Q: What does PBE0 give for orthorhombic HoAu3 [Pmmn]?
A: The average volume per atom is 19.6 Å³ per atom.
When HoAu3 (Pmmn) is measured, the volume is 19.13 Å³/atom (diffraction).

Q: What does DFT-r2SCAN give for Sc3Rh4Bi [R-3m]?
A: The average volume per atom is 17.1 Å³ per atom.

Task: estimate the DFT-PBEsol result for hexagonal LaSH [P-6m2] (pressurized to 9 GPa).
Answer: average volume per atom 16.1 Å³ per atom

Q: What does r²SCAN+rVV10 give for tetragonal ZrP2O6S [I-42d]?
A: The average volume per atom is 16.0 Å³ per atom.

Q: What does r²SCAN+U give for Sn3WO6 [C2/c]?
A: The average volume per atom is 16.9 Å³ per atom.

Q: What does DFT-PBEsol give for Ag4Ga4SeSTe6 [Pm]?
A: The average volume per atom is 22.5 Å³ per atom.

Q: What does DFT-r2SCAN give for Sc2GeSe4 [R-3m]?
A: The average volume per atom is 24.4 Å³ per atom.

Task: estimate the DFT-PBEsol result for Cd2OTe [I-42d].
Answer: average volume per atom 23.5 Å³ per atom

Q: What does DFT-r2SCAN give for cubic Ca3Ir4Ge13 [Pm-3n]?
A: The average volume per atom is 18.5 Å³ per atom.

Q: What does PET-OMat-S (machine-learned potential) give for tetragonal Pd5AgP [P4/mmm]?
A: The average volume per atom is 15.6 Å³ per atom.

Task: estimate the DFT-r2SCAN result for tetragonal SrAg2GaSn [I4mm].
Answer: average volume per atom 23.6 Å³ per atom

Q: What does DFT (LDA) give for tetragonal CoNiAl4 [P4/mmm]?
A: The average volume per atom is 14.4 Å³ per atom.